First-principles data

Compound; Space group; Case; lab value; Functional; Remark; Result
MnAu4Ag; P4/mmm; (101) surface, 12.5 Å film; -; vdW-DF-C09; not the ground state; calculated band-gap energy 0.00 eV
rhombohedral CrSnO2; R-3m, rhombohedral; -; -; r2SCAN+U; -; "spectral width of the indefinite-permittivity range 2.61 eV; average interband contribution to Im(ε) in the 800–2500 nm range 1.6"
orthorhombic Co6ZnGa5; Cmmm, orthorhombic; -; -; DFT-r2SCAN; -; mean atomic volume 11.7 Å³ per atom
hexagonal perovskite Ba3Cr2WO9; -; -; -; r2SCAN+U; -; mean atomic volume 13.2 Å³ per atom
cubic Rb2KMnH6; Fm-3m, cubic; -; -; DFT-r2SCAN; -; calculated band-gap energy 0.51 eV
monoclinic InTeS; P2_1, monoclinic; temperature: 900, bands: hse06, carriers: electrons, doping: 19; -; strained cells' levels (r2SCAN, without spin-orbit coupling); -; conduction-band deformation potential 1.7 eV
tetragonal Ti3FeRh2; P4/mmm, tetragonal; -; -; PET-OMat-S (machine-learned potential); -; "elastic stiffness coefficient c44 56.82 GPa; Hill-averaged Poisson ratio 0.350; polycrystalline P-wave velocity 5.756 km s⁻¹; polycrystalline shear wave velocity 2.766 km s⁻¹; Debye characteristic temperature from elastic data 381.5 K"
cubic Laves phase LaNi2; -; -; volume 16.56 Å³/atom (diffraction); DFT-r2SCAN; -; mean atomic volume 16.3 Å³ per atom
triclinic SrIn2CrBr6; P-1, triclinic; -; -; r2SCAN+U+rVV10; -; "effective electron mass at 5° to the [110] direction 2.1 m_0; effective electron mass at 8° to the [1−10] direction 3.2 m_0"
Y4SbTeSe2; P2/m; -; -; r2SCAN+rVV10; -; resistivity–mean free path product along the worst axis 28.5 ×10⁻¹⁶ Ω m²
monoclinic Cs2ThSe3; C2/m, monoclinic; -; -; r2SCAN+rVV10; -; "principal EFG component Vzz at the Th site -1.54 ×10²¹ V/m²; asymmetry parameter η of the Th EFG tensor 0.45; abs(CQ) for Th 116 MHz; maximum thorium nuclear quadrupole resonance (NQR) frequency 33.5 MHz"
rhombohedral La2SbSe; R-3m, rhombohedral; -; -; r2SCAN+rVV10; -; total DOS at the Fermi energy calculated with SOC 0.43 per eV per atom
monoclinic ordered Ge0.3125Si0.6875; Cm, monoclinic; As-for-Ge substitution, Wyckoff position 2a (0.87, 0, 0.06); -; DFT-HSE06; -; "(0/+) level relative to the valence band maximum 1.02 eV; (0/+) level's depth below the conduction band minimum 0.03 eV"
Li2B10H10; P6422; at 300 K; -; DFT-r2SCAN; -; "phonon frequency below which 50% of the heat is carried for a grain size of 100 nm 53 cm-1; phonon frequency below which 90% of the heat is carried for a grain size of 100 nm 91 cm-1"
2H-MoSeS; P63mc; -; -; r2SCAN+rVV10 and r2SCAN; signs depend on the cell's orientation; "piezoelectric coefficient d15 3.3 pC/N; piezoelectric coefficient d31 -0.1 pC/N; piezoelectric coefficient d33 5.4 pC/N"
PX-phase lead(II) titanate; -; O self-interstitial; -; r2SCAN with HSE06 band edges; further charges may be stable; "(2-/0) level relative to the valence band maximum 1.78 eV; (2-/0) level's depth below the conduction band minimum 1.74 eV"
orthorhombic SrHfS3 (strontium hafnium sulfide); Pmc2_1, orthorhombic; -; -; r2SCAN shifted to the HSE06 gap; -; "long-wavelength refractive index 2.70; electronic contribution to the dielectric constant 7.28; optical constant n at 589 nm 3.14; birefringence in the long-wavelength limit 0.025; birefringence Δn at 589 nm 0.095; threshold energy for direct absorption of 1 per micrometer 2.23 eV"
monoclinic InNb3O9; P2_1/m, monoclinic; -; -; r2SCAN+rVV10; -; "density 5.77 g cm⁻³; energy above the lowest-energy combination of other phases 62 meV atom⁻¹; cohesive energy 6.44 eV atom⁻¹"
orthorhombic BaPdThSe3; Cmcm, orthorhombic; -; -; r2SCAN+rVV10; -; "n-type DOS effective mass 2.2 m_0; electron effective density of states (Nc) at 300 K 8.4e+19 cm^-3; energy difference between the first and second conduction bands 0.00 eV; hole effective mass mh* 1.3 m_0; m*_DOS,h 2.0 m_0; effective density of states at the valence band edge at 300 K 7.2e+19 cm^-3"
monoclinic CrFe3Pd6; P2_1/m, monoclinic; -; -; DFT-r2SCAN; -; magnetization M 1.13 μ_B/atom
rhombohedral ThFeH6; R-3m, rhombohedral; -; -; DFT-r2SCAN; -; electron effective mass m* 1.10 m_0
orthorhombic Cu2OF2; Ibam, orthorhombic; -; -; DFT-r2SCAN; -; "log-log slope of magnetic moment versus volume -0.01; modulus of hydrostatic compression 93.1 GPa"
BaGe2P2; P42mc; Ba vacancy, site 2a at 0 0 0; -; DFT-HSE06; -; "(-/0) level relative to the valence band maximum 0.01 eV; (-/0) level's depth below the conduction band minimum 1.24 eV; (2-/-) level relative to the valence band maximum 0.05 eV; (2-/-) level's depth below the conduction band minimum 1.20 eV"
hexagonal ordered Mg0.5Zn0.5I; P6_3/mmc, hexagonal; -; -; DFT-HSE06; -; calculated min. direct gap 2.868 eV
cubic CuSn2; Fm-3m, cubic; -; -; rSCAN; -; formation energy 0.10 eV atom⁻¹
V6WCo; Pm-3; -; -; DFT-r2SCAN; -; "unscreened intraband plasma energy 3.78 eV; lowest volume plasmon energy Ep 11.49 eV; plasmonic quality factor −ε1/ε2 at 633 nm 0.28; solar absorptance at zero transmittance 33 %; light transmittance τv of a 10 nm layer 13 %; average interband contribution to Im(ε) in the 800–2500 nm range 65"
rhombohedral F (elemental fluorine); R-3m, rhombohedral; under 4 GPa; -; rVV10; doubtful: two programs disagree under rVV10; electron effective mass m* 1.19 m_0
rhombohedral K3Y3PuS8; R-3m, rhombohedral; -; -; r2SCAN+rVV10 shifted to the HSE06 gap; -; "long-wavelength refractive index 2.15; electronic contribution to the dielectric constant 4.60; optical constant n at 589 nm 2.31; birefringence in the long-wavelength limit 0.192; birefringence Δn at 589 nm 0.323; threshold energy for direct absorption of 1 per micrometer 2.23 eV"
monoclinic BaSr5Pt3; P2/m, monoclinic; -; -; DFT-r2SCAN; -; total DOS at the Fermi energy calculated with SOC 0.29 per eV per atom
orthorhombic Al4GaNP4; Imm2, orthorhombic; -; -; DFT-r2SCAN; -; electron effective mass m* 0.24 m_0
film of PdSn4 on Ga2AsP(001); -; -; -; r2SCAN with HSE06 band edges; this method failed its lab check; "Ec − EF at the interface 1.07 eV; EF − Ev at the interface 0.74 eV"
tetragonal Mn4Ni5; I4/m, tetragonal; -; -; DFT-PBEsol; -; formation energy 0.08 eV atom⁻¹